| compound | symmetry | system | functional | result | measured |
|---|---|---|---|---|---|
| Ir3B | R-3c | (10-11) surface | r2SCAN | surface energy per unit area 2.17 J/m² | - |
| corundum-type In₂S₃ | - | 4 GPa | PET-MAD-S 1.6 (machine-learned potential) | softest optical mode frequency at q = 0 (negative if unstable) 66.33 cm-1 | - |
| BaAg | Pnma, #62 | - | r2SCAN | bulk modulus 24 GPa | - |
| NaGaAsH | P63mc | - | r2SCAN | me* 0.11 m₀ | - |
| V₂Ni₃Ge | P6₃/mmc, #194 | - | r²SCAN + spin-orbit coupling | spin-only saturation magnetization μ₀M_s 0.65 T | - |
| Hg4MgZnSe4Te2 | C222 | - | PBEsol | enthalpy of formation -0.41 eV/atom | - |
| Ba₂V₃O₈(OH) | P2₁/m, #11 | - | HSE06 | calculated Eg 3.14 eV | - |
| Cr₂N(11-1) slab | P2₁/c, #14 | - | r2SCAN | work function 3.78 eV | Cr2N (P-31m): work function = 3.45 eV (film, 298 K, ion-plasma coating on steel, glow-discharge cleaned, contact potential difference) |
| AlP(110) (F-43m) covered by GeSb₂Te₄(0001) (R-3m) | - | - | r²SCAN+rVV10 with HSE06 band edges | hole barrier from GeSb₂Te₄ into AlP 0.97 eV | - |
| delafossite CuGaO2 | R-3m | - | PBEsol | softest optical mode frequency at q = 0 (negative if unstable) 130.6 cm-1; average ε∞ 5.934; long-wavelength index of refraction (isotropic average) 2.436; Δn (ne − no) -0.293 | - |
| YVF₅ | C2/c, #15 | - | r²SCAN+U | rms atomic displacement of yttrium per Cartesian direction at 298 K 0.076 Å; rms atomic displacement of vanadium per Cartesian direction at 298 K 0.076 Å; rms atomic displacement of fluorine per Cartesian direction at 298 K 0.133 Å | - |
| Cu3Au-type VPt₃ | - | uniaxial strain ε = -3% along [001] | r²SCAN+SOC | near-Fermi-level density of states (DOS, window half-width ≈ 0.2 eV) 0.943 states/eV per atom; largest local spin magnetic moment μ_spin 1.679 μ_B; maximum absolute m_orb over all atomic sites 0.054 μ_B | unstrained VPt3 (phase not stated): ordered moment = 1 μB (for V, 1.7 K, atomically ordered) |
| BeSn₂F₆ | C2/c, #15 | - | r²SCAN+rVV10 | volume per atom 14.9 Å³/atom | - |
| Rb₄BeP₂ | R-3m, #166 | - | DSH | calculated Eg (direct) 2.437 eV | - |
| Sc₃TiPd₁₂ | P-3m1, #164 | - | r2SCAN | near-Fermi-level density of states (DOS, window half-width ≈ 0.4 eV) 0.700 states/eV per atom | - |
| Y3GaO6 | Cmc21 | +0.8% uniaxial strain along [100] | HSE06 | calculated Eg (direct) 5.543 eV; strain-induced change in total energy 0.910 meV per atom; uniaxial stress (tension positive) 1.869 GPa | unstrained Y3GaO6 (Cmc21): band gap = 5.49 eV (powder, UV-visible absorption) |